Computed values

Formula, Space group, Method, Result, experiment
Cu₂CaO₄, No. 141, r²SCAN, "electrons per atom (filled shells, Cu 3d) 9.0; band centre from the valence band top (filled shells, Cu 3d) -2.97 eV; electrons per atom (filled shells, O 2p) 5.1; band centre from the valence band top (filled shells, O 2p) -2.78 eV", -
GaGeI, No. 63, r²SCAN+rVV10, field gradient Vzz (Ga) -15.8 ×10²¹ V/m²; field gradient's asymmetry (Ga) 0.40; quadrupole coupling size (Ga) 65.3 MHz; highest NQR line (Ga) 33.5 MHz; field gradient Vzz (Ge) -2.78 ×10²¹ V/m²; field gradient's asymmetry (Ge) 0.51, -
cubic SrCl₂, -, MS2, elastic constant C33 75.0 GPa; elastic constant C44 10.0 GPa; elastic constant C66 10.0 GPa, "C44 9.72 GPa (195 K, ultrasonic pulse echo)"
Sc2NbN3, Pnma, r²SCAN, permittivity at 633 nm (ε1) -5.9; permittivity at 633 nm (ε2) 3.0, -